Computed values

Compound & Symmetry & Case & expt. & Functional & Remark & Result \\
\hline
Cd₃Be₂SSe₄ & I-4m2 & (001) in-plane biaxial strain of +1.5% & - & PBEsol & - & hole eff. mass (directional harmonic avg.) 0.276 mₑ; elastic strain energy 1.931 meV/atom; mean in-plane stress (negative in compression) 0.987 GPa \\
3R-MoS2 & R3m & - & MoS2 (2H, P63/mmc): hole mass = 0.8 m_e (in the basal plane, 20 K, ARPES) & r2SCAN+D3(BJ) & - & hole eff. mass (directional harmonic avg.) 0.707 mₑ \\
Mg6SSe5 & C2/m & - & - & r2SCAN & - & hole eff. mass (directional harmonic avg.) 0.423 mₑ; Voigt–Reuss–Hill shear modulus 48.43 GPa; E_VRH 117.8 GPa; Poisson's ratio (Hill) 0.216; aggregate compressional wave velocity V_P 5.793 km/s; transverse elastic wave velocity in the polycrystal 3.487 km/s \\
RbCl₂F & Cm & - & - & HISS & doubtful & hole eff. mass (directional harmonic avg.) 4.608 mₑ \\